- EuIr2 (Fd-3m, Z = 8, X-ray diffraction): unit-cell volume (measured) 432.9 Å³
- K2ZrO3 (Pnma, Z = 4, diffraction): unit-cell volume (measured) 436.9 Å³
- ZrCr2 (C15, Fd-3m, 24 atoms per cell): unit-cell volume (measured) 374.3 Å³
- Rb2WBr6 (Fm-3m, Z = 4, diffraction): unit-cell volume (measured) 1154 Å³
- UCo2 (cubic Laves phase (MgCu2 type), Fd-3m, 24 atoms per cell): unit-cell volume (measured) 343.7 Å³
- LaMg2Ni (Cmcm, 16 atoms per cell): unit-cell volume (measured) 364.1 Å³
- UFeAl (hexagonal, P-62m, 9 atoms per cell, X-ray diffraction): unit-cell volume (measured) 153.5 Å³
- ZnPH7C5NO4 (P21/c, 76 atoms per cell, 293 K, diffraction): unit-cell volume (measured) 810.2 Å³
- C8H24N6NiO4 (P-1, 43 atoms per cell, 296 K, diffraction): unit-cell volume (measured) 362.4 Å³
- CaMn2As2 (trigonal CaAl2Si2-type, P-3m1, Z = 1, 300 K, hexagonal setting, powder XRD Rietveld): unit-cell volume (measured) 109.4 Å³
- V3O5 (P2/c, 32 atoms per cell, diffraction): unit-cell volume (measured) 327.6 Å³
- NaH6CN2ClO2 (C2, 52 atoms per cell, 293 K, diffraction): unit-cell volume (measured) 589.1 Å³
- KH2SeNO3 (P21/c, 32 atoms per cell, 298 K, diffraction): unit-cell volume (measured) 441.4 Å³
- Rb2S5 (P212121, 28 atoms per cell, diffraction): unit-cell volume (measured) 809.3 Å³
- NaI (NaCl structure, Fm-3m, 8 atoms per cell): unit-cell volume (measured) 269.8 Å³
- Y2Ti2O7 (Fd-3m, Z = 8, 303 K, powder XRD): unit-cell volume (measured) 1030 Å³